composition, source, volume of the conventional unit cell [Å³]
"SmCo9Si4 (Ce2Ni17Si9 type, I4/mcm, Z = 4, powder, X-ray Rietveld refinement)", measured, 697.4
"Mn2As (Cu2Sb type, P4/nmm, 6 atoms per cell)", measured, 89.18
"Ba2ThCu2S5 (C2/m, 20 atoms per cell, 100 K, diffraction)", measured, 469.8
"Sr3GaP3 (Cmce, Z = 8, single crystal, 200 K, single-crystal X-ray diffraction)", measured, 1488